Calculated properties

Compound	Space group	Functional	Remark	Volume [Å³/atom]	measured
AsI3	P-31m	r2SCAN+rVV10	-	37	AsI3 (R-3): volume = 40.19 Å³/atom (diffraction)
Pd2Ta	Cmcm	hybrid DFT (HSE06)	doubtful	16	Pd2Ta (Immm): volume = 15.36 Å³/atom (diffraction)
GaNiSb	F-43m	DFT (r2SCAN)	-	18	-
AuAgNa2Se2	C2/m	DFT (r2SCAN)	-	27	-
FePtPdCu	F222	DFT (r2SCAN)	-	14	-
TaGaSr2O6	C2/m	DFT (r2SCAN)	-	12	TaGaSr2O6 (I4/m): volume = 12.27 Å³/atom (298 K, diffraction)
Pt4La3Si4	Immm	DFT (r2SCAN)	-	20	-
W5V4	C2/m	DFT (r2SCAN)	-	15	-